Bi6S2Se2Te5 (space group C2/m); r2SCAN+D3(BJ); cell parameter a: 22.03 Å; b lattice parameter: 4.248 Å; c: 10.67 Å; crystal density: 7.259 g/cm^3; average distance from each atom to its closest neighbor: 2.925 Å; conventional-cell β: 104.5 °
VSn4Se10 (space group P-3m1); rVV10; cell parameter a: 3.872 Å; c: 29.87 Å; crystal density: 5.633 g/cm^3; average distance from each atom to its closest neighbor: 2.735 Å
Ag2MnSnS4 (space group I-42m), Pb substituting for Ag, 1 in 8; DFT (r2SCAN); cell parameter a: 5.651 Å; c: 12.15 Å; ⟨d⟩ from the doped site to its 4 NNs: 2.811 Å; atomic volume change ΔΩ/Ω0: 2.826 %
In6AsSb5 (space group P-1), substitutional silicon impurity at the antimony site (Si_{Sb}) (site 3 of 3), 1 out of 10; DFT (r2SCAN); cell parameter a: 4.208 Å; b lattice parameter: 7.350 Å; c: 11.20 Å; ⟨d⟩ from the doped site to its 6 NNs: 2.840 Å; atomic volume change ΔΩ/Ω0: -2.022 %
Zr2Ni4GaSb (space group P-3m1); DFT (r2SCAN); cell parameter a: 4.134 Å; c: 8.176 Å; crystal density: 8.355 g/cm^3; average distance from each atom to its closest neighbor: 2.530 Å; minimum atomic pair distance r_min: 2.476 Å
Ba2YInTe5 (space group Cmc21); LAK; cell parameter a: 4.634 Å; b lattice parameter: 20.903 Å; c: 14.591 Å; vs lab value: a = 4.514, b = 20.087, c = 14.093 Å (153 K, diffraction, on the paper's own axes)
Ta6FeAlGa (space group P-6), ε_[0001] = +0.5%, uniaxial; DFT (r2SCAN); cell parameter a: 7.240 Å; c: 3.285 Å; crystal density: 13.79 g/cm^3; average distance from each atom to its closest neighbor: 2.613 Å; d_min(Fe–first shell): 2.458 Å; maximum distance from Fe to its first-shell neighbors: 2.458 Å
Ba2NaIn (space group Immm); DFT-PBEsol; cell parameter a: 6.074 Å; b lattice parameter: 6.070 Å; c: 8.548 Å; crystal density: 4.347 g/cm^3; average distance from each atom to its closest neighbor: 3.712 Å; average bond length from Na to its 8 closest atoms: 3.713 Å
NbI5 (space group P-1); optB88-vdW; cell parameter a: 7.046 Å; b lattice parameter: 7.639 Å; c: 10.387 Å; unit-cell parameter α: 108.92 °; ∠(a, c): 90.92 °; unit cell angle ∠(a, b): 116.32 °; vs lab value: a = 7.591, b = 10.322, c = 6.977 Å (X-ray diffraction, on the paper's own axes)
Re3As7 (space group Im-3m); DFT (r2SCAN); cell parameter a: 8.797 Å; vs lab value: a = 8.716 Å (diffraction)
Cr6GaGe (space group Pm-3), Zn substituting for Ga, 1 in 4; DFT (r2SCAN); cell parameter a: 4.547 Å; ⟨d⟩ from the doped site to its 12 NNs: 2.536 Å; atomic volume change ΔΩ/Ω0: -0.151 %
sulvanite Cu3NbS4 (space group P-43m); SCAN; cell parameter a: 5.461 Å; vs lab value: a = 5.501 Å (powder XRD)
Ga2TeSe (space group Pnma); HSE06+D3; cell parameter a: 16.99 Å; b lattice parameter: 3.922 Å; c: 6.771 Å; crystal density: 5.095 g/cm^3; average distance from each atom to its closest neighbor: 2.499 Å; mean spacing of neighbouring layers: 8.495 Å
alabandite (MnS); MS2; cell parameter a: 5.147 Å; vs lab value: a = 5.21 Å (NaCl type (B1), 299 K)
Ba4Mg3Zn (space group P4/mmm), substitutional indium impurity at the zinc site (In_{Zn}), 1 out of 4; DFT (r2SCAN); cell parameter a: 4.260 Å; c: 17.68 Å; ⟨d⟩ from the doped site to its 8 NNs: 3.631 Å; atomic volume change ΔΩ/Ω0: 1.008 %
Ga5Al3As8 (space group R3m); DFT (r2SCAN); cell parameter a: 4.011 Å; c: 78.55 Å; crystal density: 4.684 g/cm^3; average distance from each atom to its closest neighbor: 2.454 Å; d_min(As–first shell): 2.451 Å; maximum distance from As to its first-shell neighbors: 2.460 Å
GePBr (space group P63mc), at a pressure of 3 GPa; r2SCAN+D3(BJ); cell parameter a: 3.570 Å; c: 11.66 Å; crystal density: 4.734 g/cm^3; average distance from each atom to its closest neighbor: 2.492 Å; d_min(P–first shell): 2.321 Å; maximum distance from P to its first-shell neighbors: 2.321 Å
vacancy-ordered double perovskite Rb2TeBr6 (space group Fm-3m); BLYP; cell parameter a: 11.464 Å; vs lab value: a = 10.774 Å (synchrotron powder X-ray diffraction)
MgVBr6 (space group R-3), -1.5% isotropic strain within the (0001) plane; DFT (r2SCAN); cell parameter a: 6.369 Å; c: 17.66 Å; crystal density: 4.453 g/cm^3; average distance from each atom to its closest neighbor: 2.510 Å; d_min(Mg–first shell): 2.666 Å; maximum distance from Mg to its first-shell neighbors: 2.666 Å
BiRhF6 (space group R-3); DFT-PBEsol (remark: doubtful); cell parameter a: 5.263 Å
OsHCl6 (space group C2/m), at a pressure of 2 GPa; r2SCAN+D3(BJ); cell parameter a: 5.960 Å; b lattice parameter: 10.13 Å; c: 5.909 Å; crystal density: 4.088 g/cm^3; average distance from each atom to its closest neighbor: 1.999 Å; Cl-site bond distance averaged over the first neighbor shell: 2.029 Å
orthopyroxene MnGeO3; r2SCAN+D4; cell parameter a: 5.452 Å; b lattice parameter: 19.258 Å; c: 9.207 Å; vs lab value: a = 5.477, b = 19.267, c = 9.248 Å (diffraction, on the paper's own axes)
Mn4HgGaC2 (space group P-6m2), ferromagnetically ordered; DFT-PBEsol; cell parameter a: 2.916 Å; c: 12.53 Å; crystal density: 9.250 g/cm^3; average distance from each atom to its closest neighbor: 2.145 Å
RbKAg2Se2 (space group P-3m1); DFT (r2SCAN); cell parameter a: 4.550 Å; c: 9.529 Å; crystal density: 4.843 g/cm^3; average distance from each atom to its closest neighbor: 2.932 Å
Hf3NbO8 (space group Cmmm), ε_[010] = +4.5%, uniaxial; DFT (r2SCAN); cell parameter a: 7.110 Å; b lattice parameter: 10.52 Å; c: 3.519 Å; crystal density: 9.546 g/cm^3; average distance from each atom to its closest neighbor: 2.198 Å; d_min(Nb–first shell): 2.195 Å
EuCdGeSe4 (space group Ama2); BLYP; cell parameter a: 11.153 Å; b lattice parameter: 11.074 Å; c: 6.899 Å; vs lab value: a = 10.752, b = 10.627, c = 6.674 Å (293 K, X-ray diffraction, on the paper's own axes)
FeCo3B4 (space group Pm); DFT (r2SCAN); cell parameter a: 3.922 Å; b lattice parameter: 3.012 Å; c: 5.199 Å
YUO4 (space group I41/amd), substitutional protactinium impurity at the uranium site (Pa_{U}), 1 out of 4; DFT-PBEsol; cell parameter a: 5.307 Å; c: 10.59 Å; ⟨d⟩ from the doped site to its 8 NNs: 2.275 Å; atomic volume change ΔΩ/Ω0: 0.588 %
chalcopyrite AgInSe2; DFT-PBEsol; cell parameter a: 6.068 Å; c: 11.854 Å; vs lab value: a = 6.1, c = 11.7 Å (chalcopyrite, x-ray diffraction)
TaRhSi (space group Pnma); DFT (r2SCAN); cell parameter a: 6.378 Å; b lattice parameter: 3.739 Å; c: 7.292 Å; vs lab value: a = 6.366, b = 3.747, c = 7.298 Å (diffraction, on the paper's own axes)
MgHfBi (space group I4/mmm), substitutional zirconium impurity at the hafnium site (Zr_{Hf}), 1 out of 10; DFT (r2SCAN); cell parameter a: 4.394 Å; c: 15.06 Å; ⟨d⟩ from the doped site to its 12 NNs: 3.147 Å; atomic volume change ΔΩ/Ω0: 0.250 %
CsCo2P2 (space group I4/mmm), +0.8% uniaxial strain along [001]; DFT (r2SCAN); cell parameter a: 3.665 Å; c: 14.71 Å; crystal density: 5.256 g/cm^3; average distance from each atom to its closest neighbor: 2.465 Å; d_min(P–first shell): 2.183 Å; maximum distance from P to its first-shell neighbors: 2.183 Å